{"compound": "Bi₂NdLi₃", "space_group": "P3̄m1", "method": "PBEsol, at 300 K with vibrations", "PBEsol volume at room temperature including vibrational effects [A^3/atom]": 23.38, "experiment": "volume = 23.26 Å³/atom (200 K, diffraction)"}
{"compound": "Zn₃Li", "space_group": "P6₃/mmc", "method": "PBEsol, at 300 K with vibrations", "PBEsol volume at room temperature including vibrational effects [A^3/atom]": 13.92}
{"compound": "RuPrBN", "space_group": "P4/nmm", "method": "PBEsol, at 300 K with vibrations", "PBEsol volume at room temperature including vibrational effects [A^3/atom]": 13.57}
{"compound": "Sr7Ag3", "space_group": "P63mc", "method": "PBEsol, at 300 K with vibrations", "PBEsol volume at room temperature including vibrational effects [A^3/atom]": 38.98}